Simulation summary

- W₂TeSeS₂ [#156]: r2SCAN+rVV10 4p orbital population per Se atom (occupied states) 4.2, normalized first moment of the occupied Se 4p projected density of states about the VBM -4.21 eV, 3p orbital population per S atom (occupied states) 4.3, normalized first moment of the occupied S 3p projected density of states about the VBM -4.88 eV
- TiAl3-type Pt$_3$V: AM05 (remark: doubtful: it includes the strain energy of another functional's geometry) heat of formation -0.46 eV atom⁻¹ [expt.: formation enthalpy -110 kJ/mol (direct synthesis calorimetry at 1473 K)]
- Y$_3$NS$_3$ [Pnma, orthorhombic], at 300 K: r²SCAN median v$_g$ of heat-carrying phonons along the direction of lowest κ 2.2 km s⁻¹, median relaxation time of heat-carrying phonons along the lowest-κ direction 15 ps
- Sr2Si3O8 [P21/c]: PBE0 computed direct gap E$_g$^dir 6.89 eV, density 3.35 g/cm3, energy above the lowest-energy combination of other phases 42 meV per atom
- LiSi$_2$N$_3$ [Cmc2$_1$, orthorhombic], point defect $\mathrm{V_{Si}}$: r2SCAN with HSE06 band edges zero-phonon energy for electron capture at a centre of charge -3 2.43 eV, E$_{rel}$ (e⁻ capture at q = -3) 0.81 eV, ⟨ħω⟩ (e⁻ capture, initial q = -3) 92 meV, lower limit of the Huang-Rhys parameter for electron capture at q = -3 8.8, classical electron capture barrier for charge state -3 0.81 eV, peak emission energy E$_{em}$ for electron capture at charge -3 (if radiative) 1.62 eV
- N$_2$O$_4$IF$_5$ [P$\bar{1}$, triclinic]: r2SCAN+rVV10 density-of-states mass of conduction electrons 8.2 mₑ, effective density of states in the conduction band at room temperature 5.9e+20 per cm³, splitting between the lowest and second-lowest conduction bands 0.02 eV, effective mass of a hole (m*$_h$) 17 mₑ, m*$_{DOS}$,h 15 mₑ, hole effective density of states (Nv) at room temperature 1.5e+21 per cm³
- V2Ir3Zn [P4/mmm], (101) surface, 10.7 Å film: HSEsol (remark: doubtful: it includes the strain energy of another functional's geometry) γ$_{surf}$ 2.73 J m⁻²
- ScLaO$_2$Se [Cmcm, orthorhombic]: HSE computed direct gap E$_g$^dir 3.19 eV, bandgap calculated with spin–orbit coupling (SOC) 2.97 eV, computed min. direct gap (incl. SOC) 3.09 eV
- kesterite copper zinc tin selenide [I$\bar{4}$, tetragonal], point defect $\mathrm{Sn_{Zn}}$: r2SCAN with HSE06 band edges (remark: further charges may be stable) number of unpaired electrons in the +2 charge state 0.00, number of unpaired electrons in the +1 charge state 1
- C$_8$H$_8$Br$_2$CoN$_2$S$_2$ [C2/c, monoclinic], (10$\bar{1}$) surface plane, Br-terminated, with 2 H beneath: r2SCAN+rVV10 m$_{loc}$ of the uppermost Co sites 2.37 μ_B
- Ag$_2$Sr$_3$Br$_8$ [C2/m, monoclinic]: r2SCAN+rVV10 shifted to the HSE06 gap photon energy at which the direct absorption coefficient reaches 1 μm⁻¹ 4.38 eV, computed blueshift of the absorption onset from the bandgap 0.30 eV, photon energy at which the direct absorption coefficient reaches 10 μm⁻¹ 4.79 eV, absorption coefficient at 589 nm from direct transitions 0.00 per μm, limiting efficiency of a 0.5-micrometre-thick solar cell based on the direct absorption spectrum 0.0 %
- Ir$_8$Zr [I4/mmm, tetragonal]: SG4 heat of formation -0.22 eV atom⁻¹
- Al$_5$Ga$_2$Ca$_2$ [P4/mmm, tetragonal]: r²SCAN Ca 3d partial density of states at the Fermi level per eV per Ca atom 0.36, Ga 4s partial density of states at the Fermi level per eV per Ga atom 0.036, Ga 4p partial density of states at the Fermi level per eV per Ga atom 0.25, Al 3p partial density of states at the Fermi level per eV per Al atom 0.22
- Y2MgPo4 [Pnma]: r2SCAN+rVV10 net spin moment 0.00 μ_B/atom
- TiCdK$_2$O$_4$ [I$\bar{4}$, tetragonal], +1.12% shear strain between [001] and [110]: GGA-PBEsol elastic strain energy 0.159 meV per atom, shear stress component 0.263 GPa
- K$_2$MgMo$_2$O$_8$·2H$_2$O [P$\bar{1}$, triclinic]: r²SCAN 1s orbital population per H atom (occupied states) 0.3, normalized first moment of the occupied H 1s projected density of states about the VBM -6.35 eV